{"formula": "pyrochlore Cd2O7Ta2", "xc": "a hybrid's calculation of manganese's light (HSE06 ΔSCF on r2SCAN+U's structure, scaled to measurement)", "Mn²⁺ photoluminescence (PL) energy [eV]": 2.35}
{"formula": "Mg3SSe2", "sg": "Cc", "xc": "a hybrid's calculation of manganese's light (HSE06 ΔSCF on r2SCAN+U's structure, scaled to measurement)", "Mn²⁺ photoluminescence (PL) energy [eV]": 2.235}